CuAsS (P-3m1) / optPBE-vdW / average volume per atom: 20.3 Å3/atom [lab value: CuAsS (Pnma): volume = 19.35 Å³/atom (298 K, diffraction)]